First-principles data

| compound | symmetry | theory | average volume per atom [Å³/atom] | experimental value |
|---|---|---|---|---|
| hafnium(IV) nitride (Hf3N4) | Cmcm, no. 63 | r2SCAN meta-GGA | 11.9 | Hf3N4 (I-43d): volume 10.75 Å³/atom (diffraction) |
| Sr-Mg-Au-Al compound SrMg2Au2Al2 | R-3m, no. 166 | rev-vdW-DF2 | 22.6 | - |